Computed values

Al1 C1 Mo1 W1 (P3m1) by MACE-MPA-0 (machine-learned potential) => isotropic shear modulus μ (Hill approximation) 96.07 GPa, isotropic Young's modulus in the Voigt–Reuss–Hill (VRH) scheme 250.6 GPa, second-order elastic constant C11 355.6 GPa, second-order elastic constant C12 165.8 GPa, second-order elastic constant C13 136.8 GPa, second-order elastic constant C33 336.4 GPa
O1 Pb1 (R-3) by DFT-PBE => hole density-of-states effective mass 1.564 m_0, separation ΔE between the top valence band and the next lower band at the hole band edge 0.67 eV
Cd1 La2 Se4 (I-42d) by G0W0 from r2SCAN => smallest vertical quasi-particle gap at the G₀W₀ level with an r²SCAN reference 2.13 eV, offset of the smallest direct gap above the band gap in G0W0 starting from r2SCAN 0.00 eV
Cs2SrOsO6 (Fm-3m) by DFT-PBE => enthalpy of formation -1.69 eV atom⁻¹
Cs1 O3 Pa1 (C2/m) by r2SCAN+rVV10 => cell volume per atom 21.6 Å³ per atom
Cl6 Co1 Mo1 (P1) by r2SCAN+U+rVV10 => ρ 3.23 g/cc, energy relative to the most stable decomposition products 5 meV per atom
zircon-type ThGeO4 by DFT-r2SCAN => enthalpy of formation -3.01 eV atom⁻¹
La1 Ru2 Si2 (I4/mmm) by PET-OMAD-S (machine-learned potential) => cell volume per atom 17.4 Å³ per atom
ordered In0.5Ga0.5N (P3m1), biaxially strained by -3% in the (0001) plane, cell otherwise fixed by HSE06@PBE => calculated lowest direct band-gap energy E_dir 1.526 eV; vs experimental value: In0.5Ga0.5N (alloy, wurtzite, P63mc): band gap = 1.75 eV (film, 295 K, optical absorption)
Fe2 Ir1 Pd1 (I4/mmm) by DFT-r2SCAN => enthalpy of formation -0.12 eV atom⁻¹
Pb1 Se1, free-standing 2D crystal by LAK => calculated band-gap energy 1.98 eV
BiBr2Cl (C2/m) by r2SCAN+rVV10 => enthalpy of formation -0.94 eV atom⁻¹
I1 In1 La1 (R-3m) by DFT-r2SCAN => calculated direct gap Eg^dir 0.88 eV
Pd1 Pt1 Si2(010) (Pmc21), slab thickness = 18.2 Å by DFT-PBE => density of states N(E) averaged over approximately EF ± 0.2 eV 0.417 states/eV per atom
antifluorite Na2S (Fm-3m) by HSE06@PBE => calculated lowest direct band-gap energy E_dir 3.477 eV
Si: silicon with 2 B added and 1 Si removed, structure 14bc1b by PBEsol => energy relative to the starting structure 0.03 eV